Simulation summary

At the PBEsol level, KNaC$_2$N$_2$ (C2/c) shows an atomic volume of 18.7 Å^3/atom.

According to r2SCAN+U, Y$_3$TiO$_6$ (Ia$\bar{3}$) has an atomic volume of 13.9 Å^3/atom.

According to r2SCAN+D3(BJ), C$_8$H$_7$NO$_2$ (P2$_1$) (at 1 GPa) has an atomic volume of 8.6 Å^3/atom. As measured, C8H7NO2 (P21) at ambient pressure has a volume of 9.86 Å³/atom (110 K, diffraction).

At the r2SCAN level, Sr$_2$NiPd$_3$Sb$_4$ (P$\bar{4}$m2) shows an atomic volume of 22.9 Å^3/atom.